Simulation summary

[HSE06] C40Si39Ti (#25): calculated E_gap = 2.2 eV
[r2SCAN] Cr4GaN2Zn (#187): calculated E_gap = 0.0 eV
[HSE06] BiK3O4 (#2): calculated E_gap = 2.9 eV
[HSE06] C12H8Br2CoN4 (Pnnm): calculated E_gap = 2.6 eV
[PBE0] half-Heusler zirconium nickel tin (#216), on the r2SCAN structure: calculated E_gap = 1.2 eV; vs measured: band gap = 0.45 eV (half-Heusler, single crystal, optical reflectivity with Kramers-Kronig analysis)
[r2SCAN+rVV10] Bi4As3Te (Pm): calculated E_gap = 0.0 eV
[PBEsol] germanium dioxide (#40): calculated E_gap = 3.7 eV; vs measured: GeO2 (rutile, P42/mnm): band gap = 4.68 eV (10 K, optical absorption)
[HSE06] Ba3Ir2O9 (#187): calculated E_gap = 2.1 eV